Within rev-vdW-DF2, a neutral O-site vacancy (V(O)) (3-fold site) in H4CdZnO4 [P2/m] (30-site supercell) is found to have a calculated largest spacing between adjacent energy levels near the Fermi level of 2.728 eV and a calculated ε(lowest unoccupied) − ε(highest occupied) of 2.728 eV.
As measured, undoped SiC (α, P63mc) has a band gap of 2.99 eV (300 K, indirect). Within GFN1-xTB (tight binding), a neutral C-site vacancy (V(C)) in SiC [Imm2] (biaxially strained by -3% in the (110) plane, cell of 32 atoms) (remark: doubtful) is found to have a calculated largest spacing between adjacent energy levels near the Fermi level of 0.344 eV.
Within r2SCANh, Al2PAs [R3m] (under +1.2% of biaxial strain in the (0001) plane ({111} on the underlying cubic axes)) is found to have a calculated largest spacing between adjacent energy levels near the Fermi level of 2.301 eV and a calculated ε(lowest unoccupied) − ε(highest occupied) of 2.301 eV.
Within LDA, a neutral Al vacancy (site 1 of 4) in Al4Te2SeS [P3m1] (32-atom cell) is found to have a calculated largest spacing between adjacent energy levels near the Fermi level of 0.611 eV and a calculated ε(lowest unoccupied) − ε(highest occupied) of 0.000 eV.
As measured, undoped AlN (P63mc) has a band gap of 6.28 eV. C substituting for N in wurtzite AlN [P63mc] (1 in 24) was studied in HSE06@PBE, where its calculated largest spacing between adjacent energy levels near the Fermi level equals 3.452 eV, its calculated ε(lowest unoccupied) − ε(highest occupied) equals 1.353 eV, its net spin magnetization integrated over the cell equals 1 μ_B and its maximum spin magnetic moment on a single atom equals 0.174 μ_B.
Measurements on Al2GaN3 (alloy, P63mc) find a band gap of 4.87 eV (film, optical transmittance and reflectance). Within HSE06, Al2GaN3 [P3m1] is found to have a calculated largest spacing between adjacent energy levels near the Fermi level of 4.489 eV and a calculated ε(lowest unoccupied) − ε(highest occupied) of 4.489 eV.
A neutral O vacancy (6-fold site) in Sr2GaTaO6 [I4/m] (30-atom cell) was studied in WC, where its calculated largest spacing between adjacent energy levels near the Fermi level equals 2.165 eV and its calculated ε(lowest unoccupied) − ε(highest occupied) equals 2.165 eV.
I substituting for Se (I(Se)) in In2SeS [R3m] (site fraction 1/7) was studied in PBE+D3(BJ), where its calculated largest spacing between adjacent energy levels near the Fermi level equals 0.437 eV and its calculated ε(lowest unoccupied) − ε(highest occupied) equals 0.000 eV.
In the lab, undoped CaCl2 (Pnnm) shows a band gap of 10.5 eV (single crystal, XPS and quantum yield). Sb substituting for Ca in orthorhombic CaCl2 [Pnnm] (25% Sb) was studied in PBEsol+D3(BJ), where its calculated largest spacing between adjacent energy levels near the Fermi level equals 2.050 eV and its calculated ε(lowest unoccupied) − ε(highest occupied) equals 0.467 eV.
Cs substituting for Rb (Cs(Rb)) in RbNaH2O2 [Pm] (site fraction 1/6) was studied in revPBE+D3(BJ), where its calculated largest spacing between adjacent energy levels near the Fermi level equals 2.751 eV and its calculated ε(lowest unoccupied) − ε(highest occupied) equals 2.751 eV.
Within HSE06+D3(BJ)-ATM, Mg2InAl3O8 [Cm] is found to have a calculated largest spacing between adjacent energy levels near the Fermi level of 4.509 eV and a calculated ε(lowest unoccupied) − ε(highest occupied) of 4.509 eV.
Within PBE0@PBE, a neutral O-site vacancy (V(O)) (3-fold site) in Ba2H3NO6 [P-62m] (24-site supercell) is found to have a calculated largest spacing between adjacent energy levels near the Fermi level of 5.329 eV and a calculated ε(lowest unoccupied) − ε(highest occupied) of 5.329 eV.
Sn2S3Se [Imm2] was studied in LDA, where its calculated largest spacing between adjacent energy levels near the Fermi level equals 0.562 eV and its calculated ε(lowest unoccupied) − ε(highest occupied) equals 0.562 eV.
Cl substituting for Se (Cl(Se)) (site 3 of 3) in InGa3Se3S [P3m1] (x_Cl = 8.33%) was studied in HSE06 (remark: doubtful: a missing or small moment may come from starting with too little spin, or none), where its calculated largest spacing between adjacent energy levels near the Fermi level equals 0.987 eV, its calculated ε(lowest unoccupied) − ε(highest occupied) equals 0.000 eV, its net spin magnetization integrated over the cell equals 0.000 μ_B and its maximum spin magnetic moment on a single atom equals 0.000 μ_B.
Nb substituting for Ti (Nb(Ti)) (site 1 of 2) in HfTi3O8 [Cmmm] (site fraction 1/6) was studied in PBEsol+U, where its calculated largest spacing between adjacent energy levels near the Fermi level equals 2.016 eV and its calculated ε(lowest unoccupied) − ε(highest occupied) equals 0.000 eV.
MnSeO4 [Cmcm] was studied in r2SCAN+rVV10 (remark: not the ground state), where its calculated largest spacing between adjacent energy levels near the Fermi level equals 0.779 eV and its calculated ε(lowest unoccupied) − ε(highest occupied) equals 0.779 eV.
Neutral O at an interstitial site (O(i)) in NaLiAsPN4 [I-4] (32-site supercell) was studied in PBE, where its calculated largest spacing between adjacent energy levels near the Fermi level equals 2.650 eV and its calculated ε(lowest unoccupied) − ε(highest occupied) equals 2.650 eV.
Within PBE0, SnGe9Si2 [P3m1] is found to have a calculated largest spacing between adjacent energy levels near the Fermi level of 0.708 eV and a calculated ε(lowest unoccupied) − ε(highest occupied) of 0.708 eV.
C substituting for As (C(As)) (site 3 of 3) in Ga4Al3As6Sb [I-4m2] (x_C = 8.33%) was studied in PBEsol, where its calculated largest spacing between adjacent energy levels near the Fermi level equals 0.644 eV and its calculated ε(lowest unoccupied) − ε(highest occupied) equals 0.000 eV.